Task: estimate the PBE+rVV10L result for hcp magnesium (space group P6₃/mmc, no. 194) ((101̄0)-plane biaxial strain: +3%).
Answer: V/N 23.4 Å³ per atom
In experiments on unstrained Mg (P63/mmc), the volume is 23.79 Å³/atom (diffraction).

Task: estimate the DFT (PBEsol) result for ordered Sr₀.₇₅Ca₀.₂₅S (space group Pm3̄m, no. 221).
Answer: enthalpy of formation -2.17 eV/atom

Q: What does r²SCAN+U+rVV10 give for NaFeCl4 (space group P212121)?
A: The highest magnetic moment on any atom is 3.91 μB, the saturation magnetization is 0.00 T and the energy change from FM to the most stable non-FM ordering is -4 meV per magnetic atom.

Q: What does DFT (PBE) give for Li₆MnSb₃ (lithium manganese antimonide) (space group I4̄m2, no. 119)?
A: The crystallographic density Dx is 3.77 g/cm³, the energy relative to competing phases is 73 meV atom⁻¹, the cohesive energy is 2.62 eV/atom and the DOS at the Fermi level is 0.22 per eV per atom.

Task: estimate the PBEsol, for the best-conducting or the mean polarisation result for HfCo₃B₂ (hafnium cobalt boride) (space group P6/mmm, no. 191) (wavelength: 633, thickness: 10) (remark: above a zero of ε1 at 3.67 eV that is too damped to count).
Answer: Epl of the lowest plasmon mode (best-conducting or average polarization) 15.48 eV

Task: estimate the HSE06 hybrid DFT result for SrHBr (space group P4/nmm).
Answer: calculated Eg (direct) 4.82 eV

Q: What does DFT (PBE) give for Sc2O3 (space group R-3c)?
A: The enthalpy of formation is -3.50 eV/atom.
Experiment gives Sc2O3 (Ia-3) a formation enthalpy of -1906.7 kJ/mol (298 K).

Task: estimate the revPBE result for ordered Mg₂Sn₀.₇₅Ge₀.₂₅ (space group Pm3̄m, no. 221).
Answer: calculated band-gap energy 0.00 eV

Task: estimate the PET-OMAD-S (machine-learned potential) result for YAuO₂ (yttrium gold oxide) (space group P6₃/mmc, no. 194) (using the YAgO₂ cell parameters).
Answer: bulk modulus B0 120 GPa

Task: estimate the PBE0@PBE result for Sb₂S₃ (antimony sulfide) (space group C2/m, no. 12).
Answer: calculated band-gap energy 2.00 eV
As measured, Sb2S3 (antimonite, Pnma) has a band gap of 1.7 eV.

Task: estimate the r2SCAN meta-GGA result for Pb₂TeSeO₆ (space group Pm, no. 6) (uniaxial strain ε = -3% along [010]).
Answer: calculated band-gap energy 2.82 eV

Q: What does PET-OMAD-S (machine-learned potential) give for zinc-blende BP (space group F-43m) (at 5 GPa)?
A: The longitudinal sound velocity vl (polycrystalline) is 10.82 km/s, the polycrystalline transverse sound velocity is 6.673 km/s and the Debye temperature from elastic wave velocities is 979.6 K.
Experiment gives BP (F-43m) at ambient pressure a Debye temperature of 982 K.

Task: estimate the DFT (PBEsol) result for ordered Ga₀.₅Al₀.₅N (space group P3m1, no. 156).
Answer: V/N 10.9 Å³ per atom

Task: estimate the r²SCAN+U result for Ni₂F₇ (nickel fluoride) (space group Imma, no. 74).
Answer: crystallographic density Dx 3.82 g/cm³, energy relative to competing phases 63 meV atom⁻¹ and DOS at the Fermi level 0.55 per eV per atom

Q: What does r2SCAN meta-GGA give for ThMgCd₂ intermetallic (space group Fm3̄m, no. 225)?
A: The enthalpy of formation is -0.15 eV/atom.

Q: What does PBEsol+DMFT at 600 K with a fixed double counting give for ScMnCo2 (space group Fm-3m) (double counting: fixed, kelvin: 600)?
A: The smaller of the magnetic-ion shares of the valence and conduction band edge states in DMFT, taken as 0 when no gap exists or a wide band sets it is 0.0 %.

Task: estimate the PET-OMAD-S (machine-learned potential) result for SrCd₂Sb₂ (strontium cadmium antimonide) (space group P3̄m1, no. 164).
Answer: GH 16.19 GPa, Hill Young's modulus EH 42.92 GPa, elastic modulus C11 77.97 GPa, elastic modulus C12 29.09 GPa, elastic modulus C13 24.93 GPa and elastic modulus C33 59.33 GPa

Task: estimate the r2SCAN meta-GGA result for Zr₁₄OsSb (zirconium osmium antimonide) (space group R3̄m, no. 166).
Answer: crystallographic density Dx 7.40 g/cm³, cohesive energy 5.73 eV/atom and DOS at the Fermi level 1.026 per eV per atom

Task: estimate the DFT (PBEsol) result for Sn-site vanadium (site 1 of 2) in ordered Mg₀.₅Cd₀.₅SnO₃ (space group R3, no. 146) (substitution level 1/8).
Answer: net spin magnetic moment per cell 0.926 μB and maximum atom-resolved spin moment 0.666 μB

Task: estimate the r2SCAN meta-GGA result for Cs₂PdBi₂ intermetallic (space group Cmcm, no. 63) (temperature: 300, doping: 20).
Answer: Nv*K* for electrons (n = 10²⁰ cm⁻³, T = 300 K) 5.1, n-type PF_best/PF_worst at room temperature and the optimal doping for the best axis 18.6, Fermi surface complexity factor at room temperature for a hole concentration of 10²⁰ cm⁻³ 2.5 and p-type power factor anisotropy at room temperature (best-axis peak over worst-axis value at the same doping) 5.1

Task: estimate the DFT (PBEsol) result for Cd-site Zn in cubic cadmium selenide (space group F4̄3m, no. 216) (substitution level 1/16).
Answer: calculated occupied-unoccupied gap 0.512 eV

Q: What does PBEsol ΔSCF give for Ca₂(PF₆)₂ClF (space group P1̄, no. 2)?
A: The Stokes shift of the Ce³⁺ emission is 0.19 eV.

Q: What does DFT (PBEsol) give for PtRhCu₂ intermetallic (space group I4̄m2, no. 119) (using the PtAgCu₂ cell parameters)?
A: The total magnetic moment per atom is 0.19 μ_B/atom.

Task: estimate the BLYP result for Au (gold).
Answer: D(E) averaged from about 0.2 eV below to about 0.2 eV above EF 0.295 states/eV per atom, average Fermi velocity 13.64 10⁵ m/s, direction-averaged ωp 8.595 eV and directionally averaged resistivity–mean free path product 9.156 10⁻¹⁶ Ω m²
In experiments on it, the plasma energy is 8.7 eV.

Q: What does DFT (PBEsol) give for cubic Laves phase ZrMo₂?
A: The electron-phonon interaction constant lambda is 0.294 and the mean free path le of conduction electrons at room temperature is 9.439 nm.

Task: estimate the a calculation of effective masses (r²SCAN on HSE06+D3's structure, without spin-orbit coupling) result for PtSbP (space group P2₁3, no. 198).
Answer: smallest principal effective mass of holes 0.22 m_e, mh* along the heaviest direction 0.22 m_e, energy separation to the next band at the valence band maximum 0.98 eV, smallest splitting between the lowest and next conduction bands near the conduction band minimum 0.00 eV, smallest energy separation to the next band among states near the valence band maximum 0.71 eV and limited electron density-of-states effective mass (r2SCAN) 3.70 m_e

Task: estimate the r²SCAN+rVV10 result for AgSnF₆ (silver tin fluoride) (space group P1̄, no. 2).
Answer: highest magnetic moment on any atom 0.62 μB, saturation magnetization 0.00 T and energy change from FM to the most stable non-FM ordering -1 meV per magnetic atom

Q: What does r²SCAN+rVV10 give for Cd₄MnTe₅ (cadmium manganese telluride) (space group I4̄, no. 82)?
A: The highest magnetic moment on any atom is 4.38 μB, the saturation magnetization is 0.00 T and the energy change from FM to the most stable non-FM ordering is -5 meV per magnetic atom.

Q: What does PET-OMat-S (machine-learned potential) give for thortveitite-type In2Ge2O7 (space group C2/m) (+2% uniaxial strain along [010])?
A: The V/N is 13.6 Å³ per atom.
Experimentally, unstrained In2Ge2O7 (C2/m) has a volume of 12.54 Å³/atom (diffraction).

Task: estimate the r2SCAN meta-GGA result for dittmarite-type KNiPO₄·H₂O.
Answer: highest magnetic moment on any atom 1.67 μB, saturation magnetization 0.00 T and energy change from FM to the most stable non-FM ordering -4 meV per magnetic atom

Task: estimate the HSE06 hybrid DFT result for In₂ZrSi₃O₉ (space group P6₃/m, no. 176).
Answer: enthalpy of formation -2.59 eV/atom

Task: estimate the HSEsol result for RbCdSb (rubidium cadmium antimonide) (space group Pnma, no. 62).
Answer: calculated Eg (direct) 0.58 eV, crystallographic density Dx 5.78 g/cm³ and energy relative to competing phases 19 meV atom⁻¹